[r²SCAN+U] Sr3TiMoO7 (space group Imm2, orthorhombic): abs(CQ) for Mo = 2.26 MHz, frequency of the uppermost Mo NQR line = 0.616 MHz
[MS2] PdTe (palladium monotelluride) (space group P63mc, hexagonal) (remark: doubtful: it relaxed to a cell whose proportions differ from the given one's by over 8%): near-Fermi-level density of states (DOS, window half-width ≈ 0.2 eV) = 0.800 states/eV per atom, Fermi-surface average of vF = 5.266 10⁵ m/s, total-energy difference E − E_P63/mmc = 288.7 meV/atom
[LDA] Ti3Hf3C4 (space group P3m1, trigonal): near-Fermi-level density of states (DOS, window half-width ≈ 0.2 eV) = 0.411 states/eV per atom
[r²SCAN] Sc6CN2 (001) (space group C2/m, monoclinic), outermost layer Sc, subsurface N, Sc, Sc and C: γ_surf = 1.97 J/m²
[HSE06] Sr3Se2S (10-10) (space group P-3m1, trigonal), outermost layer Sr (out of SrSe), subsurface Se (out of SrSe) and SrS, from the bulk band edges: surface electron affinity = 0.07 eV
[r²SCAN+rVV10] KLaSe4 (space group P4/nbm, tetragonal): abs(CQ) for La = 7.06 MHz, frequency of the uppermost La NQR line = 1.51 MHz, Se-site Vzz = 55.5 ×10²¹ V/m², asymmetry parameter η of the Se EFG tensor = 0.06
[r²SCAN+U+rVV10] VNCl4 (space group P-1, triclinic): energy above hull (E_hull) = 329 meV/atom, density = 2.56 g/cc
[r²SCAN] La3AuSiS7 (space group P63, hexagonal): energy above hull (E_hull) = 0.0 meV/atom, cohesive energy = 5.23 eV/atom, density = 5.18 g/cc, energy of formation including the spin-orbit interaction = -1.851 eV/atom
[r²SCAN] Zr4CuGe (space group I422, tetragonal): R(450 nm) = 50 %, R(550 nm) = 51 %, R(633 nm) = 54 %, R(650 nm) = 55 %
[r²SCAN] α-IrSn4, dilute solid solution of copper (remark: it replaces Sn; with a chemical potential of 0.0 eV for the replaced atom): heat of solution with respect to the pure elemental solute = 0.33 eV
[r²SCAN] Mg2InGe (space group P21/m): first-neighbor distance r(Mg–Ge) = 2.80 Å, first-neighbor distance r(In–Ge) = 2.85 Å
[r²SCAN with HSE06 band edges] Sc2S3 (space group Fddd), Sc vacancy, site 16g at 0.12 0.12 0.38, in the growth that favours it most: energy of defect formation with the Fermi level at the gap centre = 2.27 eV
[r²SCAN + spin-orbit coupling] Ba3SrO4 (space group Pm-3m, cubic), positive charge carriers (holes): peak τ-scaled power factor σS²/τ at 300 K = 26 ×10¹⁰ W/(m K² s), peak τ-scaled power factor σS²/τ at 600 K = 64 ×10¹⁰ W/(m K² s), peak τ-scaled power factor σS²/τ at 900 K = 100 ×10¹⁰ W/(m K² s)
[r²SCAN + spin-orbit coupling] PbTi(PO4)2 (space group C2/c, monoclinic), positive charge carriers (holes): peak τ-scaled power factor σS²/τ at 300 K = 10 ×10¹⁰ W/(m K² s), peak τ-scaled power factor σS²/τ at 600 K = 14 ×10¹⁰ W/(m K² s), peak τ-scaled power factor σS²/τ at 900 K = 15 ×10¹⁰ W/(m K² s)
[r²SCAN] Cu2HgSnSe3S (space group Cm, monoclinic): rms displacement u_rms of S along [100] at T = 298 K = 0.112 Å, S rms displacement from equilibrium along b, ⟨u_b²⟩^(1/2), at 298 K = 0.111 Å, S c-axis RMS displacement at 298 K = 0.107 Å
[HSEsol] Cs2Pd3Se4 (space group Fmmm, orthorhombic): calculated energy gap = 1.83 eV
[r²SCAN] LiSr2Si3 (space group Fddd, orthorhombic): Sr 4d contribution to N(EF) in states per eV per Sr atom = 0.083, Si 3p contribution to N(EF) in states per eV per Si atom = 0.080
[r²SCAN] Ti2O3 (titanium sesquioxide) (space group Cc, monoclinic): TN = 140 K, TMF = 216 K, energy span of the magnon dispersion = 208 meV, maximum magnon velocity = 26 km/s
[RPBE] Eu2Pd3Ag14 (0001) (space group R-3m, rhombohedral): E_ads(O) from RPBE = -0.42 eV, RPBE-calculated adsorption energy E_ads for CO = -0.88 eV, O adsorption energy minus CO adsorption energy (RPBE) = 0.46 eV
[r²SCAN] TiO2 (space group I41/amd), F migration by the vacancy mechanism, anatase, on O's site, paired with a vacancy of O, charge +3 (remark: The guest and the vacancy have formal charges of one sign, so they may repel, and be kept together only by the definition; The lowest form's or the saddle's largest moves, in the smaller cell and then in HSE06, add up to over 0.8 Å, so HSE06's value is less sure): Em (3D) = 1.46 eV, peak energy of the highest guest-atom jump = 0.67 eV
[r²SCAN] YMnGa4 (space group Cmcm, orthorhombic): Y 4d contribution to N(EF) in states per eV per Y atom = 0.51, Mn 3d contribution to N(EF) in states per eV per Mn atom = 0.65, Ga 4s contribution to N(EF) in states per eV per Ga atom = 0.059, Ga 4p contribution to N(EF) in states per eV per Ga atom = 0.26
[r²SCAN] BiCd3GaO6 (space group R3m, rhombohedral): abs(CQ) for Ga = 62.8 MHz, frequency of the uppermost Ga NQR line = 31.4 MHz
[r²SCAN] Sc2Rh4Ni2BC (space group P4/mmm), 2 + 2 superlattice: formation energy from the elements = -0.61 eV/atom
[r²SCAN+D3] tausonite (strontium titanium oxide): mean atomic volume = 11.8 Å³ per atom; vs experiment: volume = 11.91 Å³/atom (diffraction)